We ran HSE06 on C14H11CsO4 (space group C2/c) and found that its calculated bandgap energy is 4.77 eV.
When Ce(CN2)F (space group Cmcm) is calculated with HSE06, the calculated bandgap energy is 3.53 eV.
We ran HSE06 on NaCuZrSe2S (space group C2/m) and found that its calculated bandgap energy is 0.96 eV.
When Y3Ni7Al2 (space group R-3m) is calculated with r2SCAN, the calculated bandgap energy is 0.00 eV.
We ran HSE06 on Na3Y3PdO8 (space group R-3m) and found that its calculated bandgap energy is 3.22 eV.
When LiDySe2 (space group R-3m) is calculated with HSE06 (remark: 4f levels left out), the calculated bandgap energy is 2.35 eV.
We ran WC on BaScAl (space group P4/nmm) and found that its calculated bandgap energy is 0.00 eV.
We ran MN15 on LaAuSe2 (space group Pnnm) and found that its calculated bandgap energy is 3.65 eV.
We ran r2SCAN on BiIn2TeO8 (space group Cmmm) and found that its calculated bandgap energy is 0.00 eV.
When Ca3Cu2In3 (space group C2/m) is calculated with r2SCAN, the calculated bandgap energy is 0.00 eV.
When the RbNa2Bi (110) surface (space group Fm-3m) (11.3 Å thick film) is calculated with HSE06, the calculated bandgap energy is 0.38 eV.
We ran LAK on Co3BSn (space group Pm-3m) (applied [001]–[110] shear of +1.5%) and found that its calculated bandgap energy is 0.00 eV.
We ran r2SCAN on Sc2Si2O7 (space group P-1) and found that its calculated bandgap energy is 4.50 eV.
We ran r²SCAN+rVV10 on Ba2BiScS5 (space group Cmc21) and found that its calculated bandgap energy is 1.23 eV.
When Ti2RuPt (space group Cmcm) is calculated with r2SCAN, the calculated bandgap energy is 0.00 eV.
When Co2ClF3 (space group C2/m) is calculated with HSE06, the calculated bandgap energy is 4.74 eV.
We ran r2SCAN on CaZrHf2O7 (space group C2) (+1% biaxial strain in the (001) plane) and found that its calculated bandgap energy is 5.06 eV.
When Sc3YAlN5 (space group I4mm) is calculated with PBEsol, the calculated bandgap energy is 0.00 eV.
When Sb2O2Se (space group I4/mmm) is calculated with HSE06, the calculated bandgap energy is 0.58 eV.
When Bi2FeTiO6 (space group C2/c) is calculated with HSE06, the calculated bandgap energy is 2.05 eV.
When In3Al3As4P2 (space group Cm) (at a pressure of 2 GPa) is calculated with HSE06, the calculated bandgap energy is 1.81 eV.
When ordered Bi2Te1.5S1.5 (space group Cm) is calculated with optB86b-vdW, the calculated bandgap energy is 0.27 eV. Experimentally, Bi2Te1.5S1.5 (alloy, R-3m) has a band gap of 0.2 eV (ARPES at 10-80 K).
We ran GW (G0W0 from r²SCAN) on SbS2 (space group C2/m) and found that its calculated bandgap energy is 1.37 eV.
We ran HISS on BaPdSb2 (space group Cmcm) and found that its calculated bandgap energy is 0.00 eV.
When ordered Ga0.375Al0.625N (space group P1) (ordered P1 structure with 58% unlike-atom pairs) is calculated with r2SCAN, the calculated bandgap energy is 3.88 eV.
We ran HSE06 on Er3O2F5 (space group Pnma) (remark: 4f levels left out) and found that its calculated bandgap energy is 7.49 eV.
When Sc6O4Se5 (space group C2/m) is calculated with HSE06, the calculated bandgap energy is 1.92 eV.
We ran HSE06 on FeCuS3 (space group R-3) and found that its calculated bandgap energy is 0.00 eV.
We ran HSE06 on CdAs2 (space group P21/c) and found that its calculated bandgap energy is 0.64 eV. Experiment gives CdAs2 (I4122) a band gap of 1.0 eV (approximate value, crystalline).
When K2CoF6 (space group Fm-3m) is calculated with HSE06, the calculated bandgap energy is 3.82 eV.
We ran PBEsol on Pu2InGe (space group P4/mmm) (remark: not the ground state) and found that its calculated bandgap energy is 0.00 eV.
When C3H2Cl3N3 (space group P21/c) is calculated with HSE06, the calculated bandgap energy is 4.65 eV.